DFT results

Within DFT-r2SCAN, TiIn2C (P4/mmm) is found to have a theoretical density of 5.38 g/cm³, a ΔE vs. competing phases of 1129 meV per atom, an atomization energy per atom of 3.64 eV atom⁻¹ and a DOS at E_F of 0.45 per eV per atom.
Within r2SCAN+U shifted to the HSE06 gap, CdMoF6 (R-3) is found to have a calculated absorption onset relative to the band gap of 2.58 eV, a photon energy at which the direct absorption coefficient reaches 10 μm⁻¹ of 5.65 eV, an optical absorption coefficient for vertical transitions at a wavelength of 589 nm of 0.00 per μm and a η_max of an ideal 0.5 μm thick solar cell (direct transitions only) of 1.8 %.
amorphous Si51Al39Zr10 oxynitride with 39% N was studied in r2SCAN+rVV10 (remark: a learned potential made the glass; this method failed its lab check; its conductivities tend to be low), where its vibrational thermal conductivity at 100 K in the Allen–Feldman model equals 0.455 W/mK, its vibrational thermal conductivity at 150 K in the Allen–Feldman model equals 0.694 W/mK, its vibrational thermal conductivity at 200 K in the Allen–Feldman model equals 0.874 W/mK, its vibrational thermal conductivity at 250 K in the Allen–Feldman model equals 1.01 W/mK, its vibrational thermal conductivity at 400 K in the Allen–Feldman model equals 1.24 W/mK and its vibrational thermal conductivity at 500 K in the Allen–Feldman model equals 1.32 W/mK.
Y3Sc4S8 (C2/m, no. 12) was studied in DFT-r2SCAN, where its N(E_F) equals 0.39 per eV per atom.
CaScAl (P63/mmc, no. 194) was studied in DFT-r2SCAN, where its Drude plasma energy ħΩ_p equals 1.74 eV, its root-mean-square Fermi velocity equals 3.67 ×10⁵ m/s, its ρλ equals 63.6 ×10⁻¹⁶ Ω m², its minimum plasma frequency equals 1.64 eV, its Drude plasma energy (maximum over directions) equals 1.92 eV and its resistivity scaling figure of merit ρλ for the best axis equals 54.7 ×10⁻¹⁶ Ω m².
YAlS3 (R-3, no. 148) was studied in DFT-r2SCAN, where its m_n* parallel to the (001) plane equals 0.65 m_0 and its electron effective mass m_e* along the c direction equals 7.9 m_0.
Within DFT-r2SCAN, W2CrAl (Immm, no. 71) is found to have a Drude plasma energy ħΩ_p of 2.50 eV, a root-mean-square Fermi velocity of 3.63 ×10⁵ m/s, a ρλ of 31.0 ×10⁻¹⁶ Ω m², a minimum plasma frequency of 2.06 eV, a Drude plasma energy (maximum over directions) of 2.95 eV and a resistivity scaling figure of merit ρλ for the best axis of 23.8 ×10⁻¹⁶ Ω m².
Within r2SCAN+rVV10, NbBr3 (P-1) is found to have a mean atomic volume of 27.2 Å³/atom.
Within r2SCAN+rVV10 shifted to the HSE06 gap, BaP2 (Pc, no. 7) is found to have a RI (long-wavelength limit) of 3.06, a high-frequency dielectric constant of 9.36, a 589 nm refractive index of 3.64, a Δn (long-wavelength limit) of 0.436, a birefringence at a wavelength of 589 nm of 0.474 and a photon energy at which the direct absorption coefficient reaches 1 μm⁻¹ of 1.50 eV.
Within DFT-r2SCAN, Ba3GeO5 (R3m) is found to have a mean atomic volume of 19.3 Å³/atom.
A W_Mo center (site 2 of 4) in TaMo15 (Pm-3m, no. 221) (substitution level 1/30) was studied in DFT-HSE06, where its substitutional energy equals -0.02 eV.
Within DFT-r2SCAN, TaNiPdPt (I-4m2, no. 119) is found to have an EFG V_zz (Ta) of -6.98 ×10²¹ V/m², a tantalum electric field gradient (EFG) asymmetry parameter of 0.00, a magnitude of C_Q(Ta) of 535 MHz, a Ta NQR frequency ν_NQR (highest line) of 115 MHz, an EFG V_zz (Ni) of -5.76 ×10²¹ V/m² and a nickel electric field gradient (EFG) asymmetry parameter of 0.00.
BiCl3 (bismuth chloride) (P-31m, no. 162) was studied in r2SCAN+SOC, where its spin splitting of the valence band equals 0.00 meV, its coefficient α of the SOC-induced valence-band spin splitting equals 0.00 eV Å, its spin-splitting energy ΔE (CB) equals 0.00 meV and its SOC-induced spin-splitting parameter α (conduction band) equals 0.00 eV Å.
Within rev-vdW-DF2, hcp yttrium is found to have an elastic stiffness c11 of 68.8 GPa and an elastic stiffness c13 of 23.9 GPa. Experiment gives it a C11 of 77.9 GPa (295 K, measured values compiled by Hearmon) and a C13 of 21 GPa.
Within r2SCAN with HSE06 band edges, Mg vacancy in Mg2Si2As3P (C2) (in the growth that favours it most) is found to have a formation energy in the +2 charge state with the Fermi level at the valence band maximum of 2.21 eV, a formation energy in the 0 charge state with the Fermi level at the valence band maximum of 2.61 eV, a formation energy in the -1 charge state with the Fermi level at the valence band maximum of 3.13 eV and a formation energy in the -2 charge state with the Fermi level at the valence band maximum of 3.78 eV.
Al2SnO(BO3)2 (R32) was studied in DFT-r2SCAN, where its Fröhlich coupling constant α for electrons equals 6.88, its hole polaron coupling constant (Froehlich alpha) equals 10.7 and its effective LO phonon energy ħω_LO equals 43 meV.
Li4BaAs2 (R-3m) was studied in HISS, where its conduction-band effective mass equals 0.41 m_0.
Within r2SCAN+U, Cr2MoSiO6 (P1) is found to have a 3d orbital population per Cr atom (occupied states) of 4.3, a Cr 3d-band center vs. VBM (occupied states) of -3.57 eV, a 4d orbital population per Mo atom (occupied states) of 4.1, a Mo 4d-band center vs. VBM (occupied states) of -4.81 eV, a 3p orbital population per Si atom (occupied states) of 0.8 and a Si 3p-band center vs. VBM (occupied states) of -8.31 eV.
Within DFT-r2SCAN, La11Cu4Zn9 (Cmmm) is found to have a 5d orbital population per La atom (occupied states) of 2.7, a lanthanum 5d band centre (filled states only, Fermi level at zero) of -1.70 eV, a 4f orbital population per La atom (occupied states) of 0.2, a lanthanum 4f band centre (filled states only, Fermi level at zero) of -1.15 eV, a 3d orbital population per Cu atom (occupied states) of 9.6 and a copper 3d band centre (filled states only, Fermi level at zero) of -3.46 eV.
LaMo2F11 (Ibam) was studied in r2SCAN+U, where its conduction-band effective mass equals 3.30 m_0.
K2WCl6 (potassium hexachlorotungstate(IV)) (C2/m, no. 12) was studied in r2SCAN+U+rVV10, where its valence-band hole effective mass at an angle of 24° to the reciprocal axis a* equals 2.3 m_0, its effective hole mass parallel to b equals 5.1 m_0 and its valence-band hole effective mass at an angle of 24° to c equals 5.9 m_0.
Ag3SO4F (P-43m, no. 215) was studied in HISS, where its minimum optical phonon frequency ω_min at the Γ point (imaginary modes negative) equals 46.10 cm-1.
Ag4In3 (I4mm) was studied in BEEF-vdW, where its mean atomic volume equals 22.1 Å³/atom.
Within GFN1-xTB (tight binding), In4AlP4Sb (Imm2) (remark: without LO-TO splitting) is found to have a highest Γ-point phonon frequency of 368 cm-1.
Within DFT-PBEsol, Al5P3Sb2 (R3m) (-3% biaxial strain in the (10-10) plane) is found to have a minimum optical phonon frequency ω_min at the Γ point (imaginary modes negative) of 32.66 cm-1.
Within r2SCAN+U, NaCeF4 (I41/amd) is found to have an electron effective mass m_e* along the c direction of 31 m_0.
CuAlZrS4 (Imma, no. 74) was studied in DFT-r2SCAN, where its mean vibrational frequency equals 221 cm-1, its first-moment Debye temperature equals 424 K, its width of the largest phonon bandgap equals 0 cm-1, its zero-point energy equals 41.1 meV per atom and its c_V(298 K) equals 0.505 J/(g K).
Within DFT-r2SCAN, AgMgGaF6 (P-31c, no. 163) (temperature: 300 K) is found to have a κ_lat (a axis) of 2.4 W/mK, a κ_lat (b axis) of 2.4 W/mK and a κ_L,c of 1.1 W/mK.
Sr2IrSn2 (C2/m, no. 12) was studied in DFT-r2SCAN, where its Drude plasma energy ħΩ_p equals 2.75 eV, its root-mean-square Fermi velocity equals 3.62 ×10⁵ m/s, its ρλ equals 26.8 ×10⁻¹⁶ Ω m², its minimum plasma frequency equals 1.68 eV, its Drude plasma energy (maximum over directions) equals 3.82 eV and its resistivity scaling figure of merit ρλ for the best axis equals 15.0 ×10⁻¹⁶ Ω m².
Within DFT-r2SCAN, an electron trapped by its own lattice distortion in ZnP2S6 (C2/c, no. 15) is found to have a trapping energy of 0.64 eV, a depth of the level below the bottom of the conduction band of 1.80 eV, an energy cost of the lattice distortion of 1.16 eV and a hopping activation energy E_a of 0.14 eV.
normal spinel magnesium aluminate was studied in r2SCAN0, where its bulk modulus B equals 214 GPa. In experiments on MgAl2O4 (Fd-3m), the bulk modulus is 196.2 GPa.
PdCu2Ag (P4/mmm) was studied in HSE12s, where its bulk modulus B equals 118 GPa.